Computed values

1. Ti3SnCGe3 in P3m1, no. 156: SevenNet-0 (machine-learned potential) cell volume per atom 18.4 Å3/atom
2. Hf6Co4Cu5Au in Amm2, at 8 GPa: PET-MAD-S 1.6 (machine-learned potential) cell volume per atom 14.6 Å3/atom
3. ZrHf3O2 in Imma, no. 74: MACE-MPA-0 (machine-learned potential) cell volume per atom 15.6 Å3/atom
4. CoAl4 in C2/m, no. 12: r2SCAN cell volume per atom 14.5 Å3/atom
5. K2Rb3CsAs2 in P3m1, no. 156, at 1 gigapascals: BEEF-vdW cell volume per atom 41.8 Å3/atom
6. GaCa in Pnma, no. 62: r2SCAN cell volume per atom 26.3 Å3/atom
7. SrSiF6 in R-3, no. 148: r2SCAN cell volume per atom 11.6 Å3/atom
8. AlMg2NaS4 in I-42m, no. 121, (100)-plane biaxial strain: +1.2%: r2SCAN+D3(BJ) cell volume per atom 22.5 Å3/atom
9. PtRb2Se2 in Immm, no. 71, (100)-plane biaxial strain: +1.2%: r2SCAN cell volume per atom 30.1 Å3/atom
10. stannite CdAg2GeSe4 in I-42m, no. 121: PBEsol cell volume per atom 25.7 Å3/atom
11. AlRhPu in P-62m, no. 189: HSE06 (remark: not the ground state; doubtful: it relaxed to a cell whose proportions differ from the given one's by over 8%) cell volume per atom 19.7 Å3/atom
12. rock-salt CdS in Fm-3m: WC cell volume per atom 19.8 Å3/atom; vs experimental value: CdS (F-43m): volume = 24.81 Å³/atom (diffraction)